Computed values

We ran r²SCAN on LaRu2SiP [I4mm, no. 107] and found that its modulus of elasticity in shear is 89.4 GPa, its elastic modulus (E) is 217 GPa, its Poisson's ratio is 0.21, its ρ is 7.61 g/cc, its inverse volume compressibility is 114 GPa and its elastic anisotropy (universal index) is 0.85. When LiCuO2 [P-1, no. 2] is calculated with r²SCAN+U, the modulus of elasticity in shear is 51 GPa and the elastic modulus (E) is 129 GPa. When EuCr2As2 [I4/mmm, no. 139] is calculated with r²SCAN, the modulus of elasticity in shear is 31.2 GPa, the elastic modulus (E) is 80.2 GPa, the Poisson's ratio is 0.28, the ρ is 6.75 g/cc, the inverse volume compressibility is 61.5 GPa and the elastic anisotropy (universal index) is 0.12. We ran r²SCAN on Eu3WO6(BO3) [P6_3, no. 173] and found that its modulus of elasticity in shear is 53.6 GPa, its elastic modulus (E) is 134 GPa, its Poisson's ratio is 0.25, its ρ is 7.68 g/cc, its inverse volume compressibility is 86.9 GPa and its elastic anisotropy (universal index) is 0.38. When Y6Al2ON [Fm-3m] is calculated with r²SCAN, the modulus of elasticity in shear is 65.7 GPa, the elastic modulus (E) is 159 GPa, the Poisson's ratio is 0.21, the ρ is 4.81 g/cc, the inverse volume compressibility is 91.1 GPa and the elastic anisotropy (universal index) is 0.00. We ran r²SCAN on NiMn7O16 [P2/m, no. 10] and found that its modulus of elasticity in shear is 104 GPa and its elastic modulus (E) is 274 GPa. We ran r²SCAN+U on Cu2Fe2Ge4O13 [P2_1/m, no. 11] and found that its modulus of elasticity in shear is 47.1 GPa, its elastic modulus (E) is 121 GPa, its Poisson's ratio is 0.29, its ρ is 4.87 g/cc, its inverse volume compressibility is 87.1 GPa and its elastic anisotropy (universal index) is 0.74. When PdBr2 (palladium dibromide) [P2_1/c, no. 14] is calculated with r²SCAN, the modulus of elasticity in shear is 7 GPa and the elastic modulus (E) is 18 GPa. When Ti5SnSb2 [I4/mcm, no. 140] is calculated with r²SCAN, the modulus of elasticity in shear is 57.0 GPa, the elastic modulus (E) is 148 GPa, the Poisson's ratio is 0.30, the ρ is 6.69 g/cc and the inverse volume compressibility is 122 GPa. When SrLa4ON4 [I4/m] is calculated with r²SCAN, the modulus of elasticity in shear is 64.7 GPa, the elastic modulus (E) is 164 GPa, the Poisson's ratio is 0.27, the ρ is 6.43 g/cc, the inverse volume compressibility is 117 GPa and the elastic anisotropy (universal index) is 0.03. We ran r²SCAN+rVV10 on tetragonal scheelite bismuth orthovanadate and found that its modulus of elasticity in shear is 50 GPa and its elastic modulus (E) is 135 GPa. When Co2MoAl [Fm-3m, no. 225] is calculated with r²SCAN, the modulus of elasticity in shear is 102 GPa and the elastic modulus (E) is 265 GPa. We ran r²SCAN on Nb6Ir7Al16 [Fm-3m, no. 225] and found that its modulus of elasticity in shear is 100 GPa, its elastic modulus (E) is 256 GPa, its Poisson's ratio is 0.28, its ρ is 8.81 g/cc, its inverse volume compressibility is 189 GPa and its elastic anisotropy (universal index) is 0.16. When Mg5AgGa2 [I4/mcm, no. 140] is calculated with r²SCAN, the modulus of elasticity in shear is 10 GPa and the elastic modulus (E) is 29 GPa. When BaCrSn2F8 [P-1, no. 2] is calculated with r²SCAN+U+rVV10, the modulus of elasticity in shear is 19.6 GPa, the elastic modulus (E) is 50.8 GPa, the Poisson's ratio is 0.29, the ρ is 5.24 g/cc, the inverse volume compressibility is 39.3 GPa and the elastic anisotropy (universal index) is 2.1. When ScCo2RuC [P4/mmm, no. 123] is calculated with r²SCAN, the modulus of elasticity in shear is 110 GPa, the elastic modulus (E) is 280 GPa, the Poisson's ratio is 0.27, the ρ is 7.72 g/cc, the inverse volume compressibility is 203 GPa and the elastic anisotropy (universal index) is 0.26. We ran r²SCAN on Y4Ni3Ru [P4/mmm, no. 123] and found that its modulus of elasticity in shear is 43.7 GPa, its elastic modulus (E) is 114 GPa, its Poisson's ratio is 0.30, its ρ is 6.83 g/cc, its inverse volume compressibility is 95.5 GPa and its elastic anisotropy (universal index) is 0.28. We ran r²SCAN+U on alpha-trititanium pentaoxide and found that its modulus of elasticity in shear is 73 GPa and its elastic modulus (E) is 195 GPa. When Sr4Nb3O10 [I4/mmm] is calculated with r²SCAN, the modulus of elasticity in shear is 77.8 GPa, the elastic modulus (E) is 202 GPa, the Poisson's ratio is 0.30, the ρ is 5.61 g/cc, the inverse volume compressibility is 164 GPa and the elastic anisotropy (universal index) is 0.49. When TaNbW4Mo2 [P-4m2, no. 115] is calculated with r²SCAN, the modulus of elasticity in shear is 123 GPa, the elastic modulus (E) is 321 GPa, the Poisson's ratio is 0.31, the ρ is 15.4 g/cc, the inverse volume compressibility is 276 GPa and the elastic anisotropy (universal index) is 0.20. When Sr4AlSi3 [Pmm2, no. 25] is calculated with r²SCAN, the modulus of elasticity in shear is 31.7 GPa, the elastic modulus (E) is 76.1 GPa, the Poisson's ratio is 0.20, the ρ is 3.29 g/cc, the inverse volume compressibility is 41.9 GPa and the elastic anisotropy (universal index) is 0.17. When Ag3Bi3MnSe8 [R-3m, no. 166] is calculated with r²SCAN+rVV10, the modulus of elasticity in shear is 20.4 GPa, the elastic modulus (E) is 54.5 GPa, the Poisson's ratio is 0.34, the ρ is 7.29 g/cc, the inverse volume compressibility is 55.7 GPa and the elastic anisotropy (universal index) is 0.32. When MgO [Fm-3m] is calculated with r²SCAN, the modulus of elasticity in shear is 135 GPa, the elastic modulus (E) is 319 GPa, the Poisson's ratio is 0.18, the ρ is 3.60 g/cc, the inverse volume compressibility is 167 GPa and the elastic anisotropy (universal index) is 0.17. In experiments on it, the shear modulus is 130.3 GPa (rock salt, single crystal, 300 K, Brillouin light scattering with XRD), the Young's modulus is 300 GPa (rock-salt), the Poisson's ratio is 0.18 (cubic), the density is 3.56 g/cm³ (periclase, synthetic) and the bulk modulus is 163 GPa (300 K, adiabatic). When Ti2FeCoIr2Ga2 [P-4m2] is calculated with r²SCAN, the modulus of elasticity in shear is 109 GPa, the elastic modulus (E) is 280 GPa, the Poisson's ratio is 0.29, the ρ is 11.4 g/cc, the inverse volume compressibility is 221 GPa and the elastic anisotropy (universal index) is 0.29. We ran r²SCAN on Hf3TaAl2C2 [P3m1] and found that its modulus of elasticity in shear is 119 GPa and its elastic modulus (E) is 286 GPa. When NbCoIrGa [I-4m2, no. 119] is calculated with r²SCAN, the modulus of elasticity in shear is 84.1 GPa, the elastic modulus (E) is 226 GPa, the Poisson's ratio is 0.34, the ρ is 12.3 g/cc, the inverse volume compressibility is 240 GPa and the elastic anisotropy (universal index) is 1.4. When HgGeS [P3m1] is calculated with r²SCAN+rVV10, the modulus of elasticity in shear is 8.3 GPa, the elastic modulus (E) is 22.6 GPa, the Poisson's ratio is 0.35, the ρ is 6.76 g/cc, the inverse volume compressibility is 23.0 GPa and the elastic anisotropy (universal index) is 13. When Pb3Os2O8 [P2, no. 3] is calculated with r²SCAN, the modulus of elasticity in shear is 56 GPa and the elastic modulus (E) is 142 GPa. We ran r²SCAN on CrMnAlB2 [Amm2, no. 38] and found that its modulus of elasticity in shear is 166 GPa, its elastic modulus (E) is 379 GPa, its Poisson's ratio is 0.14, its ρ is 5.50 g/cc, its inverse volume compressibility is 175 GPa and its elastic anisotropy (universal index) is 0.11. When Y(CH3ON)2(HCO2)3 [C2, no. 5] is calculated with r²SCAN, the modulus of elasticity in shear is 15.5 GPa, the elastic modulus (E) is 41.0 GPa, the Poisson's ratio is 0.32, the ρ is 2.11 g/cc, the inverse volume compressibility is 36.8 GPa and the elastic anisotropy (universal index) is 0.69. When NiV2O4(SeO3)2 [P-1, no. 2] is calculated with r²SCAN+U, the modulus of elasticity in shear is 50.5 GPa, the elastic modulus (E) is 122 GPa, the Poisson's ratio is 0.21, the ρ is 4.43 g/cc, the inverse volume compressibility is 66.4 GPa and the elastic anisotropy (universal index) is 0.62. When Sr2Pd4Zn3Al [P-4m2] is calculated with r²SCAN, the modulus of elasticity in shear is 22.9 GPa, the elastic modulus (E) is 62.9 GPa, the Poisson's ratio is 0.37, the ρ is 6.96 g/cc, the inverse volume compressibility is 81.8 GPa and the elastic anisotropy (universal index) is 0.45.